DFT results

In₂GaAlSb₄ (indium gallium aluminum antimonide) (P4̄m2); PET-OMAD-S (machine-learned potential); min. optical phonon freq. at Γ (imag. as negative) 41.14 cm-1; average linear thermal expansion coefficient at 300 K 0.903 ppm/K; Grüneisen constant γ at 300 K 0.097; heat capacity at 300 K under constant pressure 190.32 J/(mol K); absolute entropy at 298.15 K 322.56 J/(mol K)
MgB2C2 (Pnnm); PBEsol; min. optical phonon freq. at Γ (imag. as negative) 146.1 cm-1; average linear thermal expansion coefficient at 300 K 7.289 ppm/K; Grüneisen constant γ at 300 K 1.117; heat capacity at 300 K under constant pressure 63.85 J/(mol K); absolute entropy at 298.15 K 45.370 J/(mol K)
Zr₂N₂O (I4/mmm); PBEsol; min. optical phonon freq. at Γ (imag. as negative) 164.4 cm-1; one-third of the trace of the high-frequency dielectric tensor 5.914; heat capacity at 300 K under constant pressure 93.30 J/(mol K); absolute entropy at 298.15 K 94.45 J/(mol K); static refractive index n(0) averaged over directions 2.432
AgBS2 (P21); PET-OMAD-S (machine-learned potential); min. optical phonon freq. at Γ (imag. as negative) 42.92 cm-1; average linear thermal expansion coefficient at 300 K 17.95 ppm/K; Grüneisen constant γ at 300 K 1.113; heat capacity at 300 K under constant pressure 82.00 J/(mol K); absolute entropy at 298.15 K 112.44 J/(mol K)
SrCaMgAsBi (Cmc2₁); r²SCAN; min. optical phonon freq. at Γ (imag. as negative) 45.41 cm-1; average linear thermal expansion coefficient at 300 K 13.29 ppm/K; Grüneisen constant γ at 300 K 1.155; heat capacity at 300 K under constant pressure 120.95 J/(mol K); absolute entropy at 298.15 K 193.90 J/(mol K)
Ba₂P (barium phosphide) (Fm3̄m); r²SCAN; min. optical phonon freq. at Γ (imag. as negative) 77.70 cm-1; average linear thermal expansion coefficient at 300 K 13.76 ppm/K; Grüneisen constant γ at 300 K 1.214; heat capacity at 300 K under constant pressure 75.42 J/(mol K); absolute entropy at 298.15 K 142.80 J/(mol K)
SrZnAsF (P4/nmm); PET-OMAD-S (machine-learned potential); min. optical phonon freq. at Γ (imag. as negative) 72.65 cm-1; average linear thermal expansion coefficient at 300 K 20.80 ppm/K; Grüneisen constant γ at 300 K 1.646; heat capacity at 300 K under constant pressure 97.12 J/(mol K); absolute entropy at 298.15 K 139.08 J/(mol K)
BSi₂As (I4̄2d); r²SCAN; min. optical phonon freq. at Γ (imag. as negative) 159.1 cm-1; average linear thermal expansion coefficient at 300 K 3.926 ppm/K; Grüneisen constant γ at 300 K 0.709; heat capacity at 300 K under constant pressure 74.28 J/(mol K); absolute entropy at 298.15 K 69.36 J/(mol K)
MgO (P63/m); PBEsol; min. optical phonon freq. at Γ (imag. as negative) 133.0 cm-1; average linear thermal expansion coefficient at 300 K 3.911 ppm/K; Grüneisen constant γ at 300 K 0.512; heat capacity at 300 K under constant pressure 36.58 J/(mol K); absolute entropy at 298.15 K 31.62 J/(mol K); vs measured: MgO (Fm-3m): linear thermal expansion coefficient = 13.8 10⁻⁶/K (293 to 1273 K), heat capacity = 37.2 J/(mol K) (300 K), standard entropy = 6.4 cal/(mol K) (298 K, low-temperature heat capacity); MgO (periclase, Fm-3m): Grüneisen parameter = 1.523
intermetallic Au₂Al (Fm3̄m); r²SCAN; min. optical phonon freq. at Γ (imag. as negative) 98.85 cm-1; average linear thermal expansion coefficient at 300 K 15.06 ppm/K; Grüneisen constant γ at 300 K 2.495; heat capacity at 300 K under constant pressure 74.16 J/(mol K); absolute entropy at 298.15 K 127.47 J/(mol K)
C15 ZrCr2 (Fd-3m); PBEsol; min. optical phonon freq. at Γ (imag. as negative) 188.5 cm-1; average linear thermal expansion coefficient at 300 K 6.149 ppm/K; Grüneisen constant γ at 300 K 1.347; heat capacity at 300 K under constant pressure 70.62 J/(mol K); absolute entropy at 298.15 K 82.77 J/(mol K); vs measured: linear thermal expansion coefficient = 10.3 10⁻⁶/K (298 to 1073 K, high-temperature X-ray diffraction); Zr0.3333Cr0.6667 (alloy, P63/mmc): standard entropy = 28.46 J/(mol K) (298 K, relaxation calorimetry from 1.8 K)
intermetallic Pd₂AgSn (Fm3̄m); PBEsol; min. optical phonon freq. at Γ (imag. as negative) 120.9 cm-1; average linear thermal expansion coefficient at 300 K 14.19 ppm/K; Grüneisen constant γ at 300 K 2.671; heat capacity at 300 K under constant pressure 101.12 J/(mol K); absolute entropy at 298.15 K 167.16 J/(mol K)
SnPbSi₂O₈ (C2/m); r²SCAN; min. optical phonon freq. at Γ (imag. as negative) 97.81 cm-1; average linear thermal expansion coefficient at 300 K 5.144 ppm/K; Grüneisen constant γ at 300 K 1.302; heat capacity at 300 K under constant pressure 208.6 J/(mol K); absolute entropy at 298.15 K 180.5 J/(mol K)
MgMoN2 (P63/mmc), at 6 GPa; r²SCAN; min. optical phonon freq. at Γ (imag. as negative) 130.5 cm-1; average linear thermal expansion coefficient at 300 K 4.771 ppm/K; in-plane (⊥ c) coefficient of linear thermal expansion at 300 K 4.576 ppm/K; αc at 300 K 5.159 ppm/K; Grüneisen constant γ at 300 K 1.443; heat capacity at 300 K under constant pressure 66.20 J/(mol K)
Pb₂SeTe (R3̄m); PET-OMAD-S (machine-learned potential); min. optical phonon freq. at Γ (imag. as negative) 46.89 cm-1; average linear thermal expansion coefficient at 300 K 14.00 ppm/K; Grüneisen constant γ at 300 K 1.350; heat capacity at 300 K under constant pressure 100.32 J/(mol K); absolute entropy at 298.15 K 214.80 J/(mol K)
BaMg₂S₃ (barium magnesium sulfide) (Immm); PBEsol; min. optical phonon freq. at Γ (imag. as negative) 71.01 cm-1; one-third of the trace of the high-frequency dielectric tensor 5.230; average linear thermal expansion coefficient at 300 K 14.83 ppm/K; Grüneisen constant γ at 300 K 1.532; heat capacity at 300 K under constant pressure 139.80 J/(mol K); absolute entropy at 298.15 K 184.26 J/(mol K)
cubic BaF2 (Fm-3m), started as C2/m; PET-OMAD-S (machine-learned potential); min. optical phonon freq. at Γ (imag. as negative) 174.6 cm-1; average linear thermal expansion coefficient at 300 K 20.68 ppm/K; Grüneisen constant γ at 300 K 1.914; heat capacity at 300 K under constant pressure 72.57 J/(mol K); absolute entropy at 298.15 K 99.06 J/(mol K); vs measured: Grüneisen parameter = 1.57 (high-temperature value, thermal expansion), heat capacity = 71.21 J/(mol K) (fluorite, 298 K), standard entropy = 96.4 J/(mol K) (298 K)
Sc₂InN₃ (scandium indium nitride) (P2₁/m); PBEsol; min. optical phonon freq. at Γ (imag. as negative) 111.4 cm-1; average linear thermal expansion coefficient at 300 K 8.849 ppm/K; Grüneisen constant γ at 300 K 1.894; heat capacity at 300 K under constant pressure 120.48 J/(mol K); absolute entropy at 298.15 K 113.28 J/(mol K)
Ca₄SiGe (R3̄m); PBEsol; min. optical phonon freq. at Γ (imag. as negative) 99.75 cm-1; average linear thermal expansion coefficient at 300 K 14.15 ppm/K; Grüneisen constant γ at 300 K 1.234; heat capacity at 300 K under constant pressure 144.30 J/(mol K); absolute entropy at 298.15 K 203.52 J/(mol K)
intermetallic TiRu₃ (Pm3̄m); PBEsol; min. optical phonon freq. at Γ (imag. as negative) 142.7 cm-1; average linear thermal expansion coefficient at 300 K 9.570 ppm/K; Grüneisen constant γ at 300 K 2.675; heat capacity at 300 K under constant pressure 100.44 J/(mol K); absolute entropy at 298.15 K 139.48 J/(mol K)
BaAs (C2/m); PET-OMAD-S (machine-learned potential); min. optical phonon freq. at Γ (imag. as negative) 65.25 cm-1; average linear thermal expansion coefficient at 300 K 18.16 ppm/K; Grüneisen constant γ at 300 K 1.411; heat capacity at 300 K under constant pressure 49.86 J/(mol K); absolute entropy at 298.15 K 90.98 J/(mol K)
intermetallic Pt₂CuAl (Pmmm); r²SCAN; min. optical phonon freq. at Γ (imag. as negative) 88.70 cm-1; average linear thermal expansion coefficient at 300 K 9.960 ppm/K; Grüneisen constant γ at 300 K 2.285; heat capacity at 300 K under constant pressure 95.96 J/(mol K); absolute entropy at 298.15 K 136.08 J/(mol K)
Nb2WMo (F-43m); PET-OMAD-S (machine-learned potential); min. optical phonon freq. at Γ (imag. as negative) 163.6 cm-1; average linear thermal expansion coefficient at 300 K 5.832 ppm/K; Grüneisen constant γ at 300 K 1.540; heat capacity at 300 K under constant pressure 94.80 J/(mol K); absolute entropy at 298.15 K 127.40 J/(mol K)
intermetallic VCr₃ (Fm3̄m); r²SCAN; min. optical phonon freq. at Γ (imag. as negative) 296.7 cm-1; average linear thermal expansion coefficient at 300 K 6.183 ppm/K; Grüneisen constant γ at 300 K 1.553; heat capacity at 300 K under constant pressure 89.20 J/(mol K); absolute entropy at 298.15 K 86.72 J/(mol K)
ScNbO₄ (scandium niobium oxide) (C2/m); PET-OMAD-S (machine-learned potential); min. optical phonon freq. at Γ (imag. as negative) 78.25 cm-1; average linear thermal expansion coefficient at 300 K 2.507 ppm/K; Grüneisen constant γ at 300 K 0.504; heat capacity at 300 K under constant pressure 114.30 J/(mol K); absolute entropy at 298.15 K 113.10 J/(mol K)
HfGeSi₂O₈ (Immm); PBEsol; min. optical phonon freq. at Γ (imag. as negative) 39.35 cm-1; one-third of the trace of the high-frequency dielectric tensor 4.216; average linear thermal expansion coefficient at 300 K 4.409 ppm/K; Grüneisen constant γ at 300 K 1.117; heat capacity at 300 K under constant pressure 203.3 J/(mol K); absolute entropy at 298.15 K 167.9 J/(mol K)
CdBeSe₂ (cadmium beryllium selenide) (I4̄2d); PET-OMAD-S (machine-learned potential); min. optical phonon freq. at Γ (imag. as negative) 62.05 cm-1; average linear thermal expansion coefficient at 300 K 5.194 ppm/K; Grüneisen constant γ at 300 K 0.567; heat capacity at 300 K under constant pressure 88.80 J/(mol K); absolute entropy at 298.15 K 129.48 J/(mol K)
intermetallic CaMgSn (P4/nmm); r²SCAN; min. optical phonon freq. at Γ (imag. as negative) 78.77 cm-1; average linear thermal expansion coefficient at 300 K 15.88 ppm/K; in-plane (⊥ c) coefficient of linear thermal expansion at 300 K 16.93 ppm/K; αc at 300 K 13.79 ppm/K; Grüneisen constant γ at 300 K 1.434; heat capacity at 300 K under constant pressure 72.87 J/(mol K)
sulvanite-type Cu₃VTe₄; PBEsol; min. optical phonon freq. at Γ (imag. as negative) 62.27 cm-1; average linear thermal expansion coefficient at 300 K 10.74 ppm/K; Grüneisen constant γ at 300 K 0.701; heat capacity at 300 K under constant pressure 190.72 J/(mol K); absolute entropy at 298.15 K 303.36 J/(mol K)
M'-LuTaO₄; PBEsol; min. optical phonon freq. at Γ (imag. as negative) 100.1 cm-1; average linear thermal expansion coefficient at 300 K 9.221 ppm/K; Grüneisen constant γ at 300 K 1.433; heat capacity at 300 K under constant pressure 115.62 J/(mol K); absolute entropy at 298.15 K 122.04 J/(mol K)
CuGe₂P₃ (Imm2); PBEsol; min. optical phonon freq. at Γ (imag. as negative) 79.55 cm-1; average linear thermal expansion coefficient at 300 K 5.766 ppm/K; Grüneisen constant γ at 300 K 0.797; heat capacity at 300 K under constant pressure 132.30 J/(mol K); absolute entropy at 298.15 K 162.06 J/(mol K); vs measured: CuGe2P3 (phase not stated): linear thermal expansion coefficient = 8.21 10⁻⁶/K (300 K), heat capacity = 130 J/(mol K) (300 K)
intermetallic LaCuSn (F4̄3m); r²SCAN; min. optical phonon freq. at Γ (imag. as negative) 131.4 cm-1; average linear thermal expansion coefficient at 300 K 12.58 ppm/K; Grüneisen constant γ at 300 K 1.658; heat capacity at 300 K under constant pressure 74.43 J/(mol K); absolute entropy at 298.15 K 123.87 J/(mol K)